{"compound": "hexagonal Fe3Si2Y", "space_group": "P6/mmm", "method": "r2SCAN meta-GGA", "D(E_F) [per eV per atom]": 0.20}
{"compound": "MgV6O15", "space_group": "Cm", "method": "r²SCAN+U", "mean Bader atomic volume of magnesium [Å^3]": 6.0, "mean Bader atomic volume of vanadium [Å^3]": 6.8, "mean Bader atomic volume of oxygen [Å^3]": 14.0}
{"compound": "rhombohedral Mn2O3", "space_group": "R-3", "expt.": "Mn2O3 (ζ, perovskite, P-1): band gap = 0.45 eV (direct)", "method": "r²SCAN+U", "calculated E_g (direct) [eV]": 1.42}
{"compound": "triclinic Mg4N4V", "space_group": "P-1", "system": "(001)-oriented surface, terminated by half a layer of Mg, with N beneath, from the bulk band edges", "method": "r2SCAN meta-GGA", "surface ionization potential (IP) [eV]": 3.30}
{"compound": "orthorhombic B4Ta3", "space_group": "Immm", "system": "Ta 4f core level, reference: tantalum, in space group 229", "method": "r2SCAN meta-GGA", "Fermi-referenced E_B [eV]": 23.03, "core-level ΔE_b [eV]": 1.43, "core-level shift in the initial-state approximation [eV]": 1.24, "final-state relaxation component of ΔBE [eV]": 0.19}
{"compound": "orthorhombic CuGa2Ir", "space_group": "Cmme", "method": "r2SCAN meta-GGA", "intraband plasma frequency [eV]": 2.19, "√⟨v_F²⟩ [×10⁵ m/s]": 4.99, "ρλ [×10⁻¹⁶ Ω m²]": 57.8, "ω_p,min [eV]": 1.99, "maximum plasma frequency [eV]": 2.39, "resistivity scaling figure of merit ρλ for the best axis [×10⁻¹⁶ Ω m²]": 41.7}
{"compound": "monoclinic PdS6Ta2", "space_group": "C2/m", "system": "vacancy on the Ta sublattice", "method": "r²SCAN+rVV10 with HSE06 band edges", "number of unpaired electrons per defect of charge +1": 0.00, "number of unpaired electrons per defect of charge 0": 1, "number of unpaired electrons per defect of charge -1": 0.00}
{"compound": "Cmcm ZrSi(001) on C2/m HgCdO2(100)", "method": "r²SCAN+rVV10", "shortest film–substrate distance [Å]": 1.69, "potential step due to the interface dipole [eV]": -0.91}
{"compound": "Pd9InGa2", "space_group": "P4/mmm", "method": "r2SCAN meta-GGA", "remark": "metallic, and in good metals electrons carry most of the heat", "B/G ratio": 4.40, "compressional wave velocity [km s⁻¹]": 4.48, "v_t [km s⁻¹]": 1.87, "mean sound speed [km s⁻¹]": 2.11, "Θ_D [K]": 255, "minimum lattice thermal conductivity [W/mK]": 0.75}
{"compound": "magnesite (MgCO3)", "space_group": "R-3c", "system": "Li on Mg's site, in the growth that favours it most", "method": "r²SCAN with HSE06 band edges", "remark": "further charges may be stable", "defect formation energy E^f for a mid-gap Fermi level [eV]": -0.40}
{"compound": "cotunnite-type PbBr2", "space_group": "Pnma", "expt.": "band gap = 4.1 eV (8 K, two-photon excitation spectroscopy), optical gap = 3.93 eV (8 K, two-photon excitation spectroscopy)", "method": "HSE06 hybrid DFT", "calculated E_g (direct) [eV]": 4.18, "calculated band gap including spin-orbit coupling [eV]": 3.41, "calculated smallest direct gap including spin–orbit coupling (SOC) [eV]": 3.50}
{"compound": "KFe2O4(O2)", "space_group": "P-1", "method": "HSE06 hybrid DFT", "largest absolute integrated magnetization in any Fe atomic sphere [Bohr magnetons]": 3.16, "largest absolute integrated magnetization in any O atomic sphere [Bohr magnetons]": 0.53}
{"compound": "LaCu2Al", "space_group": "R-3m", "method": "r2SCAN meta-GGA", "first-neighbor distance r(Cu–Al) [Å]": 2.50, "first-neighbor distance r(La–Cu) [Å]": 2.96}
{"compound": "tetragonal AsGdO4", "space_group": "P4/nbm", "method": "HSE06 hybrid DFT", "calculated VBM–CBM gap [eV]": 5.50}
{"compound": "monoclinic GePt5", "space_group": "C2/m", "method": "isotropic Eliashberg theory in PBEsol", "T_c (isotropic Migdal–Eliashberg) [K]": 0.0}
{"compound": "SnSe2", "space_group": "I-42d", "expt.": "SnSe2 (P-3m1): band gap = 1.2 eV (300 K, optical absorption); SnSe2 (phase not stated): smallest direct gap = 1.97 eV (single crystal, 77 K, allowed direct transitions, n-type, optical absorption)", "method": "r²SCAN+rVV10", "calculated E_g (direct) [eV]": 1.49, "calculated band gap including spin-orbit coupling [eV]": 1.42}
{"compound": "monoclinic MnNi3Te8", "space_group": "C2/m", "method": "r²SCAN+rVV10", "size of the spin moment per manganese atom with spin-orbit interaction included [Bohr magnetons]": 3.48}
{"compound": "tetragonal BiCl6GeNa", "space_group": "P42nm", "method": "r²SCAN+rVV10", "formation energy per atom [eV atom⁻¹]": -1.31}
{"compound": "a-Nb2O5", "system": "Bi-on-Nb substitution", "method": "HSE06 hybrid DFT", "remark": "this method missed its lab check; a learned potential made the glass; only 2 of 6 sites gave a value", "standard deviation over sites of the vertical charge transition level above the VBM, charge -3 to -2 [eV]": 0.08}
{"compound": "tetragonal IrPdY2", "space_group": "P4/mmm", "method": "r2SCAN meta-GGA", "electric field gradient V_zz at Y [×10²¹ V/m²]": -0.74, "electric field gradient asymmetry η at the yttrium nucleus": 0.00, "electric field gradient V_zz at Pd [×10²¹ V/m²]": -1.28, "electric field gradient asymmetry η at the palladium nucleus": 0.00, "magnitude of C_Q(Pd) [MHz]": 20.4, "highest pure quadrupole resonance frequency of palladium [MHz]": 6.13}
{"compound": "InP/AlAs0.3125P0.375Sb0.3125 interface, strained to InP (001)", "method": "HSE06+SOC", "CBO (AlAs0.3125P0.375Sb0.3125 relative to InP) [eV]": 0.311, "VBO (InP relative to AlAs0.3125P0.375Sb0.3125) [eV]": -0.302, "calculated E_g(InP) [eV]": 1.38, "calculated E_g(AlAs0.3125P0.375Sb0.3125) [eV]": 1.39}
{"compound": "ikaite (CaCO3·6H2O)", "method": "r²SCAN+rVV10", "stiffness coefficient c44 [GPa]": 11.0, "stiffness coefficient c55 [GPa]": 9.8, "stiffness coefficient c66 [GPa]": 19.0, "stiffness coefficient c15 [GPa]": -2.6, "stiffness coefficient c25 [GPa]": -0.9, "stiffness coefficient c35 [GPa]": -9.7}
{"compound": "zinc blende InP", "space_group": "F-43m", "system": "N–P complex (N_P–P_In)", "method": "HSE06 hybrid DFT", "remark": "shallow levels aren't counted", "highest stable charge state q_max [e]": 2, "lowest charge at which the defect is stable [e]": 0}
{"compound": "rhombohedral HfSe2", "space_group": "R-3m", "system": "calculated at 300 K", "method": "r²SCAN+rVV10", "third- to second-order force ratio F_3/F_2 in percent at classical thermal displacements": 18, "percent of heat-carrying phonon scattering due to four-phonon processes": 7, "percentage of κ_lat carried by phonon coherences": 1}
{"compound": "FePRe", "system": "(010) surface slab, thickness ≈ 8 Å, Co substituted for the outermost Fe", "method": "PBEsol+DMFT", "calculated VBM–CBM gap [eV]": 0.00}
{"compound": "monoclinic CaN", "space_group": "C2/m", "method": "r2SCAN meta-GGA", "average on-site IFC (Ca) [N/m]": 124, "average on-site IFC (N) [N/m]": 234}
{"compound": "tetragonal Ba4Ca5Sr4", "space_group": "I4/m", "method": "DFT (PBEsol)", "DOS near E_F (about ±0.4 eV) [states/eV per atom]": 1.578, "polycrystalline shear modulus in the Voigt-Reuss-Hill approximation [GPa]": 5.04, "Young's modulus E in the Hill approximation [GPa]": 13.35, "elastic tensor component C11 [GPa]": 15.45, "elastic tensor component C12 [GPa]": 9.96, "elastic tensor component C13 [GPa]": 12.24}
{"compound": "Eu2Pt3CuSi4", "space_group": "P-4m2", "method": "r2SCAN meta-GGA", "(ρλ)_max (worst transport axis) [×10⁻¹⁶ Ω m²]": 30.8}
{"compound": "trigonal S5TeZr3", "space_group": "P3m1", "system": "at 1.5 GPa", "method": "r²SCAN+D3(BJ)", "DOS near E_F (about ±0.2 eV) [states/eV per atom]": 0.200}
{"compound": "cubic SrS(100) on an orthorhombic LaAsTe(101) substrate", "method": "r²SCAN+rVV10 with HSE06 band edges", "VBO (SrS relative to LaAsTe) [eV]": -1.66, "CBO (SrS relative to LaAsTe) [eV]": 1.30}
{"compound": "tetragonal Ga2Mg3", "space_group": "P4/mbm", "method": "r2SCAN meta-GGA", "reflectance (λ = 450 nm) [%]": 73, "reflectance (λ = 550 nm) [%]": 76, "reflectance (λ = 633 nm) [%]": 82, "reflectance (λ = 650 nm) [%]": 82}
{"compound": "tetragonal NiScZn5", "space_group": "P4/mmm", "method": "r2SCAN meta-GGA", "L*": 82, "redness (a*)": -5, "color parameter b*": 7, "chroma in the CIE L*a*b* colour space": 9}